Computed values

Calculations on Mg2 Sb2 Sr1 (P-3m1) with r2SCAN+rVV10 yield a Pugh's ductility index (B/G) of 1.44, a longitudinal elastic wave velocity (vl) of 4.42 km s⁻¹, a shear wave velocity of 2.66 km s⁻¹, a mean sound speed of 2.94 km s⁻¹, a ΘD of 282 K and a minimum lattice thermal conductivity of 0.56 W m⁻¹ K⁻¹. Calculations on Ti2Co3Zn (R-3m) with SevenNet-l3i5 (machine-learned potential) yield an elastic tensor component C44 of 46.87 GPa, an isotropic Poisson ratio (VRH) of 0.353, a polycrystalline P-wave velocity of 6.138 km s⁻¹, a transverse wave speed cT in a polycrystalline solid of 2.923 km s⁻¹ and a Debye temperature from elastic wave velocities of 417.8 K. Calculations on Cl1 O3 Sc1 Sr2 (P4/nmm) with HSE06 yield a theoretical band gap of 5.55 eV. With r2SCAN, we obtain for O13 Rb2 Ti6 (C2/m) a ∂Eg/∂p of 20.1 meV/GPa, a theoretical volume deformation potential of the band gap aV of -2.50 eV, a theoretical logarithmic volume derivative of the minimum direct bandgap of -2.34 eV and a bulk modulus −V(∂P/∂V) of 125 GPa. Calculations on Cd1 Ga1 P1 Se1 (R3m) with PBEsol yield a direction-averaged hole mass mh (harmonic mean) of 0.154 m0. Calculations on Pd1 Si1 Zr1 (Pnma) with r2SCAN yield an E_f of -1.04 eV per atom. Calculations on Cd6 S5 Te1 (R3) with GLLB-SC yield an effective mass of electrons of 0.15 m0. With r2SCAN, we obtain for quaternary Heusler MnFeNiGa (F-43m) a Mn 3d partial density of states at the Fermi level per eV per Mn atom of 0.35, a Fe 3d partial density of states at the Fermi level per eV per Fe atom of 0.73, a Ni 3d partial density of states at the Fermi level per eV per Ni atom of 0.33, a Ga 4s partial density of states at the Fermi level per eV per Ga atom of 0.026 and a Ga 4p partial density of states at the Fermi level per eV per Ga atom of 0.22. With DD-RSH-CAM, we obtain for Vac_P in Ba1 P8 (P-1) (Wyckoff position 2i (0.1, 0.38, 0.67)) (remark: further charges may be stable) a charge-state transition level (0/+) referenced to the VBM of 0.57 eV, a charge-state transition level (0/+) under the CBM of 0.89 eV, a charge-state transition level (-/0) referenced to the VBM of 0.61 eV and a charge-state transition level (-/0) under the CBM of 0.85 eV. With HSE06, we obtain for CaLa2HfO6 (R3) a theoretical band gap of 6.06 eV. With HSE06, we obtain for In_Mg in Ag1 In1 Mg2 Se4 (Cm) (crystallographic site 2a located at 0.23, 0, 0.58) a charge-state transition level (0/+) referenced to the VBM of 1.13 eV and a charge-state transition level (0/+) under the CBM of 0.03 eV. Calculations on valence-band holes in Bi6 Ca1 O20 V4 (P-1) with r2SCAN+SOC yield a Seebeck coefficient α for a doping density of 1e+18/cm³ at 900 K of 748 μV K⁻¹, a Seebeck coefficient α for a doping density of 1e+19/cm³ at 900 K of 550 μV K⁻¹, a Seebeck coefficient α for a doping density of 1e+20/cm³ at 900 K of 351 μV K⁻¹ and a Seebeck coefficient α for a doping density of 1e+21/cm³ at 900 K of 150 μV K⁻¹. With r2SCAN+U, we obtain for SrMnO3 (P63mc) a volume per atom of 12.6 Å^3/atom. Experiment gives SrMnO3 (P63/mmc) a volume of 11.64 Å³/atom (diffraction). With r2SCAN, we obtain for Al2IrO6 (P42/mnm) a ρ of 6.67 g cm⁻³, a decomposition energy (negative if stable) of 42 meV atom⁻¹ and a cohesive energy of 5.62 eV per atom. With r2SCAN+U, we obtain for Al3 Fe1 O8 Sr2 (P2_1) (absolute temperature 600 K) a cutoff frequency for 50% of the phonon heat transport in 100 nm grains of 55 1/cm and a cutoff frequency for 90% of the phonon heat transport in 100 nm grains of 342 1/cm. With HSE06, we obtain for S 2p3/2 core-level photoemission in Ge2 S1 Se1 (P2_1/m) a VBM-referenced binding energy (BE) of 161.10 eV. With r2SCAN, we obtain for Ca1 Mg6 O8 Zn1 (P4/mmm) (absolute temperature 600 K) a cutoff frequency for 50% of the phonon heat transport in 100 nm grains of 119 1/cm and a cutoff frequency for 90% of the phonon heat transport in 100 nm grains of 418 1/cm. With r2SCAN, we obtain for Al1 Ga1 O6 Te1 (P4_2nm) a hull distance of 3 meV atom⁻¹, a cohesive energy of 4.88 eV per atom, a ρ of 5.92 g cm⁻³ and an E_form (SOC) of -2.016 eV per atom. Calculations on GeO2(110) (P4_2/mnm) with a ZrB2(10-11) (P6/mmm) overlayer with r2SCAN+rVV10 yield a smallest cross-interface atomic separation of 1.48 angstrom and an interface dipole of -2.29 eV. Calculations on In2BiSbSe4 (P2/m) (+0.8% biaxial strain in the (001) plane) with r2SCAN yield an E_strain of 0.727 meV atom⁻¹ and a mean biaxial stress (tension positive) of 0.520 GPa. With r2SCAN+rVV10, we obtain for amorphous Ga19Si11Te51Se19 (remark: a learned potential made the glass) a mass density of 4.80 g cm⁻³. Calculations on Al5 Ni4 V1 (P4/mmm) with r2SCAN yield a number of 3d electrons per vanadium atom in filled states of 4.0, a mean energy of the filled vanadium 3d states measured from the Fermi level of -1.71 eV, a number of 3d electrons per nickel atom in filled states of 9.0, a mean energy of the filled nickel 3d states measured from the Fermi level of -2.44 eV, a number of 3p electrons per aluminum atom in filled states of 2.4 and a mean energy of the filled aluminum 3p states measured from the Fermi level of -4.39 eV. Calculations on Ca2 Nb2 O7 (Cmc2_1) with r2SCAN yield a m*h,a of 1.2 m0 and a c-axis hole mass mh,c of 5.0 m0. With Boltzmann equation in r2SCAN, with Ba's mass set to 28, we obtain for Ba1 N2 Si1 (Cmce) (temperature: 300, mass of: Ba, mass: 28.0) a relative coherence contribution to the lattice thermal conductivity at 300 K (BTE, r2SCAN, one element's mass changed) of 3.96 %, a four-phonon contribution to the total scattering rate of heat-carrying phonons at 300 K with one element's mass modified (BTE, r2SCAN) of 6.3 %, a phonon mean free path at 50% cumulative lattice thermal conductivity at 300 K (BTE, r2SCAN, one element's mass changed) of 25.4 nm, a κL along a at 300 K (BTE, r2SCAN, one element's mass modified) of 13.28 W m⁻¹ K⁻¹, a r2SCAN lattice thermal conductivity κ_lat in the b direction at 300 K from the Boltzmann transport equation with one element's mass altered of 5.74 W m⁻¹ K⁻¹ and a phonon thermal conductivity in the c direction at 300 K from the BTE with r2SCAN force constants and one element assigned a different mass of 11.53 W m⁻¹ K⁻¹. With r2SCAN, we obtain for Pd3 Y2 (Cmce) a principal component of the electric field gradient at the yttrium site of -3.23 ×10²¹ V/m² and an EFG asymmetry parameter η at the Y site of 0.37. With r2SCAN+rVV10, we obtain for K3AuO(110) (Pm-3m) with a WP2(010) (Cmc2_1) overlayer (remark: this method failed a lab check: work of separation) an ideal work of separation of 0.55 J/m2. With MACE-MPA-0 (machine-learned potential), we obtain for Hf2 N1 Zr1 (Cmmm) (+2.4% strain along the [010] axis, no transverse cell relaxation) a min. optical phonon freq. at Γ (imag. as negative) of 73.90 1/cm. With r2SCAN, we obtain for Nb1 Ni1 Ru1 (Amm2) an elastic tensor component C11 of 350 GPa, an elastic tensor component C12 of 206 GPa, an elastic tensor component C13 of 205 GPa, an elastic tensor component C22 of 322 GPa, an elastic tensor component C23 of 186 GPa and an elastic tensor component C33 of 334 GPa. With r2SCAN, we obtain for Cs2 O3 Zr1 (Cmcm) a Pugh's ductility index (B/G) of 2.33, a longitudinal elastic wave velocity (vl) of 3.77 km s⁻¹, a shear wave velocity of 1.97 km s⁻¹, a mean sound speed of 2.20 km s⁻¹, a ΘD of 235 K and a minimum lattice thermal conductivity of 0.55 W m⁻¹ K⁻¹. With r2SCAN, we obtain for Au1 P1 Pd5 (P4/mmm) a N(EF) with SOC of 0.41 per eV per atom. Calculations on LiRh2Si2 (P4/mbm) with HSE06+SOC yield an intrinsic thermopower at 300 K of 1 μV K⁻¹, an intrinsic thermopower at 600 K of 2 μV K⁻¹ and an intrinsic thermopower at 900 K of 3 μV K⁻¹. With r2SCAN+U, we obtain for O7 P2 Rb1 Ti1 (P2_1/c) a number of 2p electrons per oxygen atom in filled states of 4.9 and a barycentre of the filled part of the O 2p band referenced to the valence band edge Ev of -5.15 eV.